Q: What does Ziman's formula (on r²SCAN's electron-phonon coupling, with PBEsol's spin-orbit correction) give for ScTaC2 (R-3m) (spin-orbit: if heavy)?
A: The temperature coefficient of the phonon-limited resistivity at 300 K (r2SCAN, with any spin-orbit correction) is 0.474 % per K.

Task: estimate the CHGNet 0.3.0 (machine-learned potential) result for B2 LuZn (Pm-3m).
Answer: cell volume per atom 21.5 Å3/atom
When it is measured, the volume is 21.27 Å³/atom (diffraction).

Task: estimate the r²SCAN+rVV10 result for the SnSe(010) (Cmcm)/InN(11-20) interface.
Answer: W_sep 1.26 J/m^2, minimum distance across the interface d_min 2.28 Å and interface dipole (ID) -0.40 eV

Q: What does r²SCAN with HSE06 band edges give for lithium at the cadmium position (Li_Cd) in Suzuki-type Na6CdCl8?
A: The zero-phonon transition energy for electron capture by the q = 0 defect is 4.70 eV, the reorganization energy for electron capture by the q = 0 defect is 1.72 eV, the average vibrational quantum for electron capture by a centre of charge 0 is 28 meV, the lower-bound estimate of the Huang–Rhys parameter S for electron trapping in charge state 0 is 61.4, the classical energy barrier to non-radiative electron capture by the defect in charge state 0 is 1.29 eV and the PL peak position for radiative electron capture by the 0 charge state is 2.98 eV.